Computed values

tetragonal AgGaGeO₄ (space group I4̄); TASK; average electron effective mass: 0.38 m_e
trigonal disodium dichromate (space group P3̄); DFT-HSE06; calculated Eg: 2.87 eV
cubic BaTaO₃ (space group Pm3̄m); DFT-r2SCAN; barium 5p occupation number per atom: 5.9; centre of gravity of the occupied Ba 5p states with respect to the Fermi energy: -14.57 eV; tantalum 5d occupation number per atom: 2.8; centre of gravity of the occupied Ta 5d states with respect to the Fermi energy: -5.52 eV; oxygen 2p occupation number per atom: 5.0; centre of gravity of the occupied O 2p states with respect to the Fermi energy: -6.42 eV
covellite CuS (space group P63/mmc); PET-OMATPES (a learned potential that was trained on r2SCAN), at its own relaxed structure and not DFT's; atomic volume: 16.7 Å^3/atom [experiment: volume = 17.01 Å³/atom (diffraction)]
Zr3Rh2PtZn3 (space group P-62m); DFT-r2SCAN; principal EFG component Vzz at the Zn site: 1.24 ×10²¹ V/m²; asymmetry parameter η of the Zn EFG tensor: 0.28; absolute value of eQV_zz/h at the zinc nucleus: 3.67 MHz; position of the highest-frequency peak in the zinc NQR spectrum: 1.08 MHz
Ca4AuN2 (space group Cmcm); DFT-r2SCAN; perceptual lightness L*: 63; a* (CIELAB colour): 0.00; yellowness (b*): -7; chroma in the CIE L*a*b* colour space: 7
AgCd2GaS4 (space group I-42m), Cd on Ag's site, in the growth that favours it most; r2SCAN with HSE06 band edges; charge-state +1 formation energy (EF at the VB maximum): -1.17 eV; charge-state 0 formation energy (EF at the VB maximum): 0.90 eV
orthorhombic Cs₄Cu₃Ag (space group Pmm2), biaxially strained by +2% in the (001) plane, cell otherwise fixed; DFT-r2SCAN; mean nearest-neighbour (NN) spacing: 3.007 Å; shortest Cs–neighbor distance in the first coordination shell: 3.439 Å; first-shell Cs bond distance (max.): 4.028 Å
tetragonal YSc₂InN₄ (space group P4/mmm), +1% (001) biaxial strain; SOGGA; lowest optical phonon frequency at Γ (imaginary shown as negative): -57.40 cm-1
monoclinic Ca₃Mg₂Al₄ (space group C2/m); DFT-r2SCAN; principal EFG component Vzz at the Mg site: 2.32 ×10²¹ V/m²; asymmetry parameter η of the Mg EFG tensor: 0.12; absolute value of eQV_zz/h at the magnesium nucleus: 11.2 MHz; position of the highest-frequency peak in the magnesium NQR spectrum: 3.34 MHz
orthorhombic Li₄Ra₃As₄ (space group Immm); r2SCAN+rVV10; enthalpy of formation: -1.02 eV/atom
tetragonal Pt₄Sn (space group I4/m); DFT-r2SCAN (remark: without LO-TO splitting); highest Γ-point phonon frequency: 153 cm-1
tetragonal tantalum(IV) oxide (space group I4₁/a), mobile holes (h⁺); HSE06 + SOC; Seebeck coefficient (1e+18 cm⁻³ doping, 900 K): -125 uV/K; Seebeck coefficient (1e+19 cm⁻³ doping, 900 K): 578 uV/K; Seebeck coefficient (1e+20 cm⁻³ doping, 900 K): 414 uV/K; Seebeck coefficient (1e+21 cm⁻³ doping, 900 K): 218 uV/K
hexagonal ordered Cr₂In₀.₅Ga₀.₅C (space group P6̄m2); DFT-r2SCAN; shear modulus G: 86.9 GPa; E-modulus: 210 GPa; ν: 0.21; mass per unit volume: 6.82 g/cm³; bulk modulus under hydrostatic loading: 121 GPa; AU: 0.02
Pd8Al2B (space group C2/m); DFT-r2SCAN; principal EFG component Vzz at the Al site: 0.89 ×10²¹ V/m²; asymmetry parameter η of the Al EFG tensor: 0.62; absolute value of eQV_zz/h at the aluminum nucleus: 3.15 MHz; position of the highest-frequency peak in the aluminum NQR spectrum: 0.887 MHz; principal EFG component Vzz at the B site: 1.19 ×10²¹ V/m²; asymmetry parameter η of the B EFG tensor: 0.48
monoclinic Cs₈Fe₂O₇ (space group P2₁/c); r2SCAN+U; principal EFG component Vzz at the Fe site: 4.00 ×10²¹ V/m²; asymmetry parameter η of the Fe EFG tensor: 0.51